Calculated properties

Within hybrid DFT (HSE06), Na₂Cr₂SiSe₆ (C2/m) is found to have a calculated electronic band gap of 1.9 eV.

Within hybrid DFT (HSE06), CeRu₂SiC (Cmcm) is found to have a calculated electronic band gap of 0.0 eV.

RaAcS₂ (R3̄m) was studied in DFT (r2SCAN), where its calculated electronic band gap equals 0.0 eV.

Within DFT (LDA), Cd₅OTe₄ (I4̄m2) is found to have a calculated electronic band gap of 0.2 eV.

brannerite CeTi₂O₆ was studied in hybrid DFT (HSE06), where its calculated electronic band gap equals 3.7 eV. As measured, it has a band gap of 2.7 eV.

Within hybrid DFT (HSE06), Mg3V2O8 (Cmce) (-0.5% biaxial strain in the (001) plane) is found to have a calculated electronic band gap of 5.1 eV. Experimentally, unstrained Mg3V2O8 (Cmce) has an optical gap of 3.85 eV (fundamental absorption boundary, optical absorption).

cubic perovskite CsCdBr₃ was studied in hybrid DFT (HSE06), where its calculated electronic band gap equals 1.9 eV. As measured, CsCdBr3 (P63/mmc) has an optical gap of 4.1 eV (experimental value quoted from earlier work).

Within hybrid DFT (HSE06), Tl₃Nd₂DyS₆ (C2/m) (remark: 4f levels left out) is found to have a calculated electronic band gap of 2.2 eV.

Within TPSSh, Sb₄SiS₈ (F4̄3m) is found to have a calculated electronic band gap of 1.6 eV.

Within DFT (LDA), Pb₂SnS₃ (Amm2) (-1% uniaxial strain along [001]) is found to have a calculated electronic band gap of 0.6 eV.

C15b MgLaNi₄ was studied in hybrid DFT (HSE06), where its calculated electronic band gap equals 0.0 eV. As measured, it has a band gap of 0 eV (a metal, no gap).

Ba2InTaO6 (Fm-3m) was studied in DFT (r2SCAN), where its calculated electronic band gap equals 4.8 eV.

Ti₃CoN (Cmcm) was studied in DFT (r2SCAN), where its calculated electronic band gap equals 0.0 eV.

Within DFT (r2SCAN), Be₄B (I4/m) is found to have a calculated electronic band gap of 0.0 eV.

TaNbPd6 (P21/m) (at 4 GPa) was studied in DFT (r2SCAN), where its calculated electronic band gap equals 0.0 eV.

CrICl₂ (C2/m) was studied in hybrid DFT (HSE06), where its calculated electronic band gap equals 2.8 eV.

Within r2SCAN+SOC, MoAg (R3̄m) is found to have a calculated electronic band gap of 0.0 eV.

Bi₂CuRuO₆ (P2₁/c) was studied in DFT (r2SCAN), where its calculated electronic band gap equals 0.1 eV.

Within BEEF-vdW, LaPdZn₂Al (Imm2) is found to have a calculated electronic band gap of 0.0 eV.

Within hybrid DFT (HSE06), HfTe2 (R-3m) is found to have a calculated electronic band gap of 0.0 eV.

Within hybrid DFT (HSE06), Ra₂UO₂(PO₄)₂ (C2/m) is found to have a calculated electronic band gap of 4.2 eV.

Within GW (G0W0@r2SCAN), NaSi₂N₃ (Cmc2₁) is found to have a calculated electronic band gap of 6.6 eV.

Tm2YIn3Te6 (C2/m) was studied in r2SCAN+rVV10 (remark: 4f levels left out), where its calculated electronic band gap equals 0.0 eV.

wolframite-type NiMoO₄ (P2/c) (-3% biaxial strain in the (001) plane, other dimensions held) was studied in DFT (r2SCAN) (remark: not the ground state), where its calculated electronic band gap equals 0.9 eV. Experimentally, unstrained NiMoO4 (P2/c) has a band gap of 1.7 eV (polycrystal, 295 K, optical reflectance edge).

Within hybrid DFT (HSE06), C₁₂H₁₂N₄O₇ (P2₁) is found to have a calculated electronic band gap of 3.0 eV.

Within SOGGA11-X, Mg₂TeSe (P4/nmm) (4 + 4 superlattice) is found to have a calculated electronic band gap of 2.9 eV.

Within DFT (r2SCAN), In₂AlGaSe₄ (C2) is found to have a calculated electronic band gap of 0.6 eV.

Y₂As₄O₉ (P1̄) was studied in hybrid DFT (HSE06), where its calculated electronic band gap equals 4.4 eV.

Within hybrid DFT (HSE06), Al₂Se₃ (Imm2) is found to have a calculated electronic band gap of 2.5 eV. When Al2Se3 (defect wurtzite, P63mc) is measured, the band gap is 3.1 eV (300 K).

RbAuS3 (C2/c) was studied in r2SCAN+rVV10, where its calculated electronic band gap equals 2.1 eV.

Within DFT (r2SCAN), Pb₂O₃ (R3̄) is found to have a calculated electronic band gap of 1.5 eV.

Within DFT (r2SCAN), HoPdSn (P-62m) (remark: 4f levels left out) is found to have a calculated electronic band gap of 0.0 eV.